WC predicts that AuAg5 [P-62m, no. 189] has a DOS within ~0.2 eV of E_F of 0.294 states/eV per atom. HSE06 predicts that Hf2TaIn [P4/mmm] has a DOS within ~0.2 eV of E_F of 0.622 states/eV per atom and a Fermi-surface average of v_F of 4.927 10⁵ m/s. MS2 gives TaPt7 [Fm-3m, no. 225] (at the lattice parameters of TaIr7) a DOS within ~0.2 eV of E_F of 0.883 states/eV per atom. r2SCAN gives Ni3Pd2Cu [P-3m1, no. 164] (under an applied pressure of 3 GPa) a DOS within ~0.2 eV of E_F of 0.693 states/eV per atom, a near-E_F spin polarization of -57.51 % and a largest local spin magnetic moment μ_spin of 0.975 μB. r2SCAN predicts that Pb2BeSnTe4 [P2/m] has a DOS within ~0.2 eV of E_F of 0.060 states/eV per atom. PBEsol predicts that B5N2Sb3 [Cm, no. 8] has a DOS within ~0.2 eV of E_F of 0.117 states/eV per atom. r2SCAN gives the Sc2Zn2Sn(100) surface [P4/mbm, no. 127] (6.8 Å thick film) a DOS within ~0.2 eV of E_F of 0.663 states/eV per atom. LDA gives L12 Pt3Ga [Pm-3m] a DOS within ~0.2 eV of E_F of 0.639 states/eV per atom and a Fermi-surface average of v_F of 3.509 10⁵ m/s. LDA predicts that YTi2Rh3 [P4/mmm] has a DOS within ~0.2 eV of E_F of 0.791 states/eV per atom. r2SCAN gives MoW2N3 [R32, no. 155] a DOS within ~0.2 eV of E_F of 0.489 states/eV per atom. HSE06 predicts that the (10-10) surface of Hg2NbF6 [P-31m] (8.7 Å film) has a DOS within ~0.2 eV of E_F of 0.116 states/eV per atom. PBEsol gives MoPt4 [R-3m, no. 166] a DOS within ~0.2 eV of E_F of 1.011 states/eV per atom, a G_VRH of 83.75 GPa, an aggregate Young's modulus Y (VRH) of 228.9 GPa, a C11 of 421.2 GPa, a C12 of 260.1 GPa and a C13 of 185.2 GPa. r2SCAN gives TiPtNi2Si4 [Pm, no. 6] (uniaxial strain ε = -3% along [001]) a DOS within ~0.2 eV of E_F of 0.505 states/eV per atom, a strain-induced change in total energy of 5.286 meV per atom and a uniaxial stress (tension positive) of -3.928 GPa. r²SCAN+SOC gives RhPdAs [P4/nmm, no. 129] a DOS within ~0.2 eV of E_F of 0.142 states/eV per atom. r2SCAN predicts that CoPt2Zn [P4mm, no. 99] (at the lattice parameters of CoNi2Zn) has a DOS within ~0.2 eV of E_F of 0.458 states/eV per atom, a Fermi-surface average of v_F of 6.112 10⁵ m/s, a near-E_F spin polarization of -33.91 % and a largest local spin magnetic moment μ_spin of 1.611 μB. HSE06 gives La2YO3 [P-3m1, no. 164] (under biaxial strain of +1.2% in the (0001) plane) a DOS within ~0.2 eV of E_F of 0.398 states/eV per atom, a strain-induced change in total energy of 1.935 meV per atom and an average in-plane stress (tensile positive) of 1.927 GPa. PBEsol predicts that face-centered tetragonal indium metal (uniaxial strain ε = +2% along [001]) has a DOS within ~0.2 eV of E_F of 0.422 states/eV per atom, a Fermi-surface average of v_F of 15.59 10⁵ m/s, a direction-averaged ω_p of 10.49 eV, a free-carrier plasma energy in the ab plane of 10.41 eV, a bare c-axis plasma frequency ω_p,c of 10.66 eV and a product of resistivity and electron mean free path, averaged over directions of 7.367 10⁻¹⁶ Ω m². When unstrained In (I4/mmm) is measured, the plasma energy is 10.9 eV (unrestricted Drude plus two-Lorentz fit). N12 gives BaHg2BiSb [P2_1/m, no. 11] a DOS within ~0.2 eV of E_F of 0.380 states/eV per atom. PBEsol gives the (010) surface of Ta5Sn [Cmmm] (20.5 Å film) a DOS within ~0.2 eV of E_F of 0.878 states/eV per atom. LDA predicts that ZrWS4 [P2/m, no. 10] has a DOS within ~0.2 eV of E_F of 0.533 states/eV per atom. AM05 predicts that Ga4NP2Sb [P3m1, no. 156] has a DOS within ~0.2 eV of E_F of 0.119 states/eV per atom. PBEsol gives VNbW2C2 [Pm] (on the lattice of TaNbW2C2) a DOS within ~0.2 eV of E_F of 0.453 states/eV per atom, a direction-averaged ω_p of 4.919 eV and a product of resistivity and electron mean free path, averaged over directions of 10.94 10⁻¹⁶ Ω m². PBEsol gives ordered Ga0.6In0.4Bi [I-4m2, no. 119] (under biaxial strain of +0.8% in the (100) plane) a DOS within ~0.2 eV of E_F of 0.134 states/eV per atom, a strain-induced change in total energy of 0.866 meV per atom and an average in-plane stress (tensile positive) of 0.509 GPa. LDA predicts that Nb5Mo3 [P4/mmm, no. 123] has a DOS within ~0.2 eV of E_F of 0.756 states/eV per atom. r²SCAN+D3(BJ)+SOC predicts that the ScHfN2(110) surface [P4/mmm, no. 123] (4.5 Å thick film) has a DOS within ~0.2 eV of E_F of 0.377 states/eV per atom. WC predicts that MoRu2Ni [P4/mmm, no. 123] (at the lattice parameters of NbRu2Ni) has a DOS within ~0.2 eV of E_F of 0.769 states/eV per atom, a Fermi-surface average of v_F of 4.054 10⁵ m/s and a largest local spin magnetic moment μ_spin of 0.000 μB. HSE06 predicts that CrRh2 [P6_3/mmc, no. 194] (under biaxial strain of +1% in the (11-20) plane) has a DOS within ~0.2 eV of E_F of 0.549 states/eV per atom, a strain-induced change in total energy of 4.509 meV per atom and an average in-plane stress (tensile positive) of 5.604 GPa. PBEsol gives CoPt [P-3m1] (+1% biaxial strain in the (0001) plane) a DOS within ~0.2 eV of E_F of 0.741 states/eV per atom, a Fermi-surface average of v_F of 4.692 10⁵ m/s, a near-E_F spin polarization of -45.70 %, a largest local spin magnetic moment μ_spin of 1.851 μB, an orbital magnetic moment of the most magnetic element of 0.083 μB and a strain-induced change in total energy of 4.085 meV per atom. Measurements on unstrained CoPt (CuAuI type, P4/mmm) find an ordered moment of 1.6 μB (for Co, atomically ordered). HSE06 gives TiZr5C3 [R3] a DOS within ~0.2 eV of E_F of 0.371 states/eV per atom. PBEsol gives RuW3C2N2 [P3m1] a DOS within ~0.2 eV of E_F of 0.508 states/eV per atom. MN12-L predicts that ordered HfSi0.5Ge0.5 [Amm2, no. 38] (at the lattice parameters of Ti2SiGe) has a DOS within ~0.2 eV of E_F of 0.212 states/eV per atom. HSE06 predicts that Ti2ZnGa [P4/mmm, no. 123] (under biaxial strain of +1.2% in the (001) plane) has a DOS within ~0.2 eV of E_F of 0.482 states/eV per atom.